1. α-cristobalite SiO₂ (P4₁2₁2, #92): evGW0@r2SCAN theoretical smallest direct gap 9.241 eV; vs experimental value: SiO2 (P42/mnm): optical gap 8.75 eV (single crystal, 290 K, optical absorption threshold)
2. Hf₆MnCo₅ (Cmmm, #65): DFT (r2SCAN) magnetisation 0.26 T, spin polarisation at Fermi level 72 %
3. C₁₄H₁₄N₄O₆ (P-1, #2), at a pressure of 0.5 GPa: HSE06+D3 lattice constant a 3.681 Å, lattice constant b 7.405 Å, lattice constant c 12.28 Å, density 1.675 g/cm³, mean distance to the nearest neighbour 1.133 Å, shortest distance from N to its first shell of neighbours 1.017 Å; vs experimental value: C14H14N4O6 (P-1): a = 3.671, b = 7.603, c = 12.478 Å (single crystal, 100 K, single-crystal X-ray diffraction, on the paper's own axes)
4. Zn₃GaAlSe₆ (R3, #146): DFT (r2SCAN) (remark: signs depend on the cell's orientation) electrons' part of the Pockels coefficient (r33) -3.18 pm/V, electrons' part of the Pockels coefficient (r51) 0.88 pm/V, electrons' part of the Pockels coefficient (r13) 0.90 pm/V, electrons' part of the Pockels coefficient (r22) -0.28 pm/V, electrons' part of the Pockels coefficient (r41) 0.00 pm/V, electrons' part of the Pockels coefficient (r11) -0.18 pm/V
5. ThRu (Cmcm, #63): DFT (r2SCAN) bulk modulus 120 GPa
6. Cu[B(OH)₄]Cl (P4/n, #85): DFT (r2SCAN) net magnetic moment 0.00 μB/atom
7. chalcopyrite GaAlAs₂ (I-42d, #122), substitutional oxygen impurity at the arsenic site: r2SCAN with HSE06 band edges unpaired electrons (charge +1) 0.00, unpaired electrons (charge -1) 0.00, unpaired electrons (charge -2) 1
8. Cu₂ZnSnS₃Se (P1, #1), under uniaxial strain of +2% in the [010] direction, other dimensions fixed: r2SCANh theoretical band gap 0.95 eV
9. PdSnS (P2₁3, #198), temperature: 300: Boltzmann equation in PET-MAD, on a structure that the potential relaxed and DFT didn't share of the lattice thermal conductivity that is tunnelling between modes at 300 K by the Boltzmann equation in a learned potential 0.78 %, share of the heat-carrying phonons' scattering that is by four-phonon collisions at 300 K by the Boltzmann equation in a learned potential 5.3 %, free path beyond which half of the heat is carried at 300 K by the Boltzmann equation in a learned potential 151.7 nm, lattice thermal conductivity along a at 300 K by the Boltzmann equation in a learned potential 12.61 W/(m K), lattice thermal conductivity along b at 300 K by the Boltzmann equation in a learned potential 12.61 W/(m K), lattice thermal conductivity along c at 300 K by the Boltzmann equation in a learned potential 12.61 W/(m K)
10. AgCrSnSe₄ (Imma, #74): DFT (LDA) net magnetic moment 0.42 μB/atom
11. BaCuF₆ (R-3m, #166): DFT (r2SCAN) absorption of a small sphere in water (400 to 700 nm) 14 μm²/μm³, absorption of a small sphere in water (700 to 1350 nm) 5.3 μm²/μm³
12. YAsO₃ (P2₁/m, #11): r2SCAN shifted to the HSE06 gap onset of direct absorption at 1 per μm 3.92 eV, theoretical onset above band gap 0.19 eV, onset of direct absorption at 10 per μm 4.52 eV, direct absorption at 589 nm 0.00 per μm, efficiency of an ideal solar cell 0.5 μm thick by direct absorption 0.1 %